With r²SCAN, we obtain for tetragonal Cu2ZnZrS4 (copper zinc zirconium sulfide) in I-42m, #121 a K0 of 80 GPa.
With r²SCAN, we obtain for orthorhombic Ca8Zn2Sn intermetallic in Imm2, #44 an E_hull of 38 meV atom⁻¹, a cohesive energy of 2.34 eV atom⁻¹, a density ρ of 2.69 g cm⁻³ and a formation energy with SOC of -0.264 eV atom⁻¹.
Calculations on rhombohedral SrPd2Sb (strontium palladium antimonide) in R-3m, #166 with BEEF-vdW yield a volume per atom of 24.7 A^3/atom.
With r²SCAN+U, we obtain for monoclinic K2Sr2NpO6 (potassium strontium neptunium oxide) in C2/m, #12 an electric field gradient (EFG) Vzz at potassium nuclei of -3.04 ×10²¹ V/m², a ηQ(K) of 0.16, an unsigned quadrupole coupling constant (QCC) of K of 4.43 MHz, a highest K NQR frequency of 2.22 MHz, an electric field gradient (EFG) Vzz at strontium nuclei of 8.74 ×10²¹ V/m² and a ηQ(Sr) of 0.20.
Calculations on orthorhombic FeRh6Ir5 intermetallic in Immm, #71 with r²SCAN yield a density of states at the Fermi level of 0.99 per eV per atom.
With HSE, we obtain for the Al–In complex (Al_Hf–In_Hf) in monoclinic HfO2 a metastable (−1/−2) defect level above the top of the valence band of 1.26 eV and a metastable (−1/−2) defect level below the bottom of the conduction band of 4.43 eV.
Calculations on monoclinic Pb2CdUO6 (lead cadmium uranium oxide) in P21/c, #14 with r²SCAN yield an electron–LO-phonon coupling constant αe of 11.6 and a mean LO phonon frequency ωLO of 42 meV.
Calculations on orthorhombic CuPtPS2 in Cmc21, #36 (at T = 300 K) with r²SCAN yield a κ-weighted median phonon group velocity for transport along the least conductive direction of 2.0 km s⁻¹ and a median relaxation time of heat-carrying phonons along the lowest-κ direction of 60 ps.
With r²SCAN, we obtain for tetragonal MgAu2O4 (magnesium gold oxide) in I41/a, #88 an E_hull of 0.0 meV atom⁻¹, a cohesive energy of 3.81 eV atom⁻¹, a density ρ of 9.66 g cm⁻³ and a formation energy with SOC of -0.996 eV atom⁻¹.
With r²SCAN+rVV10, we obtain for the (100) surface of SrYCuS3 in Pnma an E_surf of 0.90 J/m2.
With r²SCAN, we obtain for orthorhombic V2FeGe (vanadium iron germanide) in Ama2, #40 a maximum ρλ over the transport axes of 36.7 ×10⁻¹⁶ Ω m².
With r²SCAN, we obtain for the (105) face of tetragonal Ag2CdGeTe4 in I-42m, #121 (remark: perhaps lowered by a distortion) an E_surf of 0.30 J/m2.
Calculations on monoclinic CsAlP2Se7 in C2, #5 with r²SCAN+rVV10 yield an E_hull of 0.0 meV atom⁻¹, a cohesive energy of 3.34 eV atom⁻¹ and a density ρ of 4.07 g cm⁻³.
With r²SCAN, we obtain for monoclinic MgPd4Sb (magnesium palladium antimonide) in C2/m, #12 a L* (CIELAB colour) of 78, an a* of 1, a CIELAB b* of 5 and a C* of 5.
With r²SCAN, we obtain for triclinic LaCoN3 (lanthanum cobalt nitride) in P-1, #2 a 5d-projected electron count per La site in the occupied bands of 1.5, an occupied La 5d band centre relative to the VBM of -3.48 eV, a 4f-projected electron count per La site in the occupied bands of 0.2, an occupied La 4f band centre relative to the VBM of -2.14 eV, a 3d-projected electron count per Co site in the occupied bands of 7.5 and an occupied Co 3d band centre relative to the VBM of -2.03 eV.
Calculations on orthorhombic Cs2CdBr3Cl in Immm, #71 with r²SCAN+rVV10 yield an E_hull of 6 meV atom⁻¹, a cohesive energy of 2.98 eV atom⁻¹ and a density ρ of 4.26 g cm⁻³.
With r²SCAN+U, we obtain for orthorhombic CoRh2TeO8 in Cmmm, #65 (remark: metallic, and in good metals electrons carry most of the heat) a bulk-to-shear modulus ratio of 2.24, a longitudinal elastic wave velocity (vl) of 6.87 km s⁻¹, a sound velocity vT (shear mode) of 3.63 km s⁻¹, a mean acoustic wave velocity of 4.06 km s⁻¹, a Debye temperature θD of 549 K and a glass limit of κ_lat of 1.6 W/m·K.
With r²SCAN+rVV10, we obtain for SnMo3Se2Te6 in P3m1 a formation energy per atom of -0.26 eV atom⁻¹.
Calculations on Sc2ZnAl9 in P4/mmm with r²SCAN yield an unscreened free-electron (Drude) plasma energy of 5.41 eV, a smallest principal value of unscreened ħω_p of 4.17 eV, a lowest volume plasmon energy Ep of 15.50 eV, a plasmonic quality factor −ε1/ε2 at 633 nm of 0.45, a percentage of solar radiation absorbed by an opaque slab of 29 % and a light transmittance τv of a 10 nm layer of 11 %.
Calculations on monoclinic C8H18N8O4S2 in P21/c, #14 with r²SCAN+rVV10 yield a m*_DOS (electrons) of 7.7 m0, a NC (300 K) of 5.4e+20 cm⁻³, a CB1–CB2 separation of 0.00 eV, a hole effective mass of 5.3 m0, a m*_DOS,h of 6.7 m0 and an effective DOS Nv (T = 300 K) of 4.4e+20 cm⁻³.
Calculations on monoclinic Fr8I3Br4 in C2/m, #12 with r²SCAN+rVV10 yield a density of states at the Fermi level of 0.089 per eV per atom.
Calculations on CaY3Mg8 in P3m1 with r²SCAN yield an optical dielectric constant (real part, 633 nm) of -5.7 and an imaginary part of the dielectric function at 633 nm of 7.2.
Calculations on tetragonal CdSiSb2 in I-42d, #122 with r²SCAN+rVV10 yield a theoretical minimum direct band gap of 0.65 eV and a theoretical band gap with SOC of 0.51 eV.
Calculations on delafossite CuInO2 with SOGGA (remark: without LO-TO splitting) yield a highest optical phonon frequency at Γ of 658 1/cm. In experiments on CuInO2 (R-3m), the highest zone-centre phonon is 678 cm⁻¹ (3-layer polytype, powder, Raman).
With r²SCAN with the coupling to phonons, we obtain for tetragonal MnGaSi (manganese gallium silicide) in I4/mmm, #139 a γ (r2SCAN, with SOC correction if any) of 3.60 mJ/(mol K²).
With r²SCAN, we obtain for tetragonal La2YMgC (lanthanum yttrium magnesium carbide) in P4/mmm, #123 a La 5d contribution to N(EF) in states per eV per La atom of 1.12, a La 4f contribution to N(EF) in states per eV per La atom of 0.084, an Y 4d contribution to N(EF) in states per eV per Y atom of 0.75 and a C 2p contribution to N(EF) in states per eV per C atom of 0.36.
Calculations on trigonal ordered SnSi1.5Ge0.5C2 in P3m1, #156 (+0.5% axial strain in the [11-20] direction) with GGA-PBEsol (remark: without LO-TO splitting) yield a highest optical phonon frequency at Γ of 801 1/cm.
With Boltzmann equation in PET-MAD, on a structure that the potential relaxed and DFT didn't, we obtain for tetragonal Li2CuTaSe4 (lithium copper tantalum selenide) in P-42m, #111 (temperature: 300) an orientationally averaged κph at room temperature from the BTE with MLIP force constants of 3.66 W/m·K, a lattice contribution to the thermal conductivity at room temperature, maximum over all directions (Boltzmann transport, machine-learnt potential) of 6.97 W/m·K, a lowest principal lattice thermal conductivity (LTC) at room temperature from a phonon BTE calculation with a machine learning potential (MLP) of 2.01 W/m·K, a max-to-min anisotropy ratio of the phonon thermal conductivity at room temperature from BTE calculations with a machine-learned force field of 3.47, a directionally averaged lattice thermal conductivity κL of the isotopically pure crystal at room temperature from the phonon BTE with an ML potential of 3.72 W/m·K and a MLIP-BTE average phonon linewidth normalized by frequency at room temperature of 2.62 %.
Calculations on NbVC in P3m1 with r²SCAN yield an unscreened free-electron (Drude) plasma energy of 2.82 eV, a smallest principal value of unscreened ħω_p of 2.73 eV, a percentage of solar radiation absorbed by an opaque slab of 43 %, a light transmittance τv of a 10 nm layer of 17 % and a mean ε2 over 800–2500 nm (interband only, no Drude term) of 41.
Calculations on H at the O position (H_O) (4-fold site) in orthorhombic LaTiO3 (substituted fraction x = 1/24) with r²SCAN yield a substitutional energy of 5.65 eV.
With r²SCAN, we obtain for amorphous Fe82B12Ta6 (remark: a learned potential made the glass) a density ρ of 8.35 g cm⁻³.
With HSE, we obtain for monoclinic CuIrF6 (copper iridium fluoride) in C2/c, #15 a largest sphere-integrated Cu moment magnitude of 0.83 μ_B and a largest sphere-integrated Ir moment magnitude of 0.54 μ_B.